Crystal  Space group  Case  Functional  Volume [Å³/atom]  lab value
cubic LiRa<sub>2</sub>OsO<sub>6</sub>  No. 225  -  r²SCAN  14.1  -
tetragonal Al<sub>2</sub>SbAs  No. 115  -  LAK  27.0  -
trigonal Cd<sub>2</sub>SeTe  No. 156  -  r²SCAN  32.0  -
tetragonal Ta<sub>3</sub>TiC<sub>4</sub>  No. 123  -  PBEsol  10.7  -
BaAg2MgV2O8  P-3  -  r²SCAN  13.5  -
rhombohedral Ti<sub>3</sub>Ta<sub>3</sub>Al<sub>2</sub>  No. 155  -  PBE  17.2  -
B3 AlP  -  -1.5% biaxial strain in the (001) plane  PBEsol  20.1  -
BaSrZrO4  Aem2  -  r²SCAN  16.2  -
4H-Ge  -  started as P63/mmc  GFN1-xTB (tight binding)  24.4  Ge (Fd-3m): volume 22.64 Å³/atom (298 K, diffraction)
tetragonal Mg<sub>2</sub>Co<sub>5</sub>BeB<sub>2</sub>  No. 127  -  r²SCAN  9.9  -
orthorhombic Si<sub>2</sub>CSn  No. 42  -  PBE  19.0  -
tetragonal Ag<sub>2</sub>InGe  No. 123  -  SevenNet-0 (machine-learned potential)  19.9  -
orthorhombic NpTe<sub>2</sub>  No. 71  -  r²SCAN  33.0  -
tetragonal CsSnICl<sub>2</sub>  No. 127  -  r2SCAN+rVV10  36.9  -
NiAs-type SnCu  -  -  r²SCAN  18.6  volume 19.33 Å³/atom (diffraction)
trigonal WTaC<sub>2</sub>  No. 156  -  PBEsol  13.1  -